Computed values

Formula & Space group & Case & Method & Remark & Result & measured \\
\hline
ZnP$_2$O$_6$ & I4$_1$22 & - & PBE & - & density 1.45 g/cm³; energy above competing phases 40 meV/atom; cohesive energy 4.94 eV/atom & ZnP2O6 (amorphous): density 2.88 g/cm³ (melt-quenched glass) \\
(211)-oriented YPt surface & Pm-3m & - & r2SCAN & - & work function 3.1 eV & - \\
KWF6 & Immm & - & r2SCAN+U & the magnetic order is undecided & largest atomic moment 0.45 μB; magnetisation 0.06 T; lead of parallel spins over the best other order 0.0 meV per magnetic atom & - \\
SrCdGe & P-6m2 & - & PET-OMat-S (machine-learned potential) & - & elastic constant C44 17.60 GPa; Poisson's ratio (Hill average) 0.263; longitudinal speed of sound in a polycrystal 3.586 km/s; transverse speed of sound in a polycrystal 2.034 km/s; elastic Debye temperature 220.9 K & - \\
TaVN$_2$ & P-6m2 & - & r2SCAN & - & volume 10 Å³/atom & - \\
SmPaP$_2$ & R-3m & - & r2SCAN & - & formation energy -1.6 eV/atom & - \\
Th$_3$GaN & Pm-3m & - & r2SCAN & - & bulk modulus 100 GPa & - \\
wurtzite BN & - & at 7.5 GPa & r2SCAN & - & volume 6 Å³/atom & BN (F-43m) at ambient pressure: volume 5.91 Å³/atom (diffraction) \\
RbTaO3 & R3m & - & r2SCAN+rVV10 & - & calculated band gap 2.8 eV & - \\
half-Heusler TiCoSb & F-43m & - & GW (G0W0@PBE) & - & calculated smallest direct gap 1.875 eV & - \\
HfGeTe$_4$ & Cmc2$_1$ & - & r2SCAN+rVV10 & - & density 7.11 g/cm³; energy above competing phases -14 meV/atom; cohesive energy 3.99 eV/atom & density 7.35 g/cm³ (orthorhombic, 113 K, X-ray density) \\
TbPdIn & P-62m & - & r2SCAN & - & formation energy -0.9 eV/atom & - \\
HfPtSi & F-43m & - & PET-OMat-S (machine-learned potential) & - & lowest optical phonon at the zone centre (negative if imaginary) 178.3 cm⁻¹; mean lattice thermal conductivity at 300 K 22.84 W/(m K); mean lattice thermal conductivity at 300 K with a single isotope of each element 23.47 W/(m K) & - \\
Pt$_2$MnAl & Fm-3m & - & r2SCAN & - & density 13.37 g/cm³; cohesive energy 5.41 eV/atom; states at Fermi level 0.33 per eV per atom & - \\
Be2SeS & P-4m2 & - & PET-OMAD-S (machine-learned potential) & - & bulk modulus 84 GPa & - \\
La6Y3Ni & Cmcm & - & PBE & - & density 5.86 g/cm³; energy above competing phases 29 meV/atom; cohesive energy 4.34 eV/atom; states at Fermi level 1.70 per eV per atom & - \\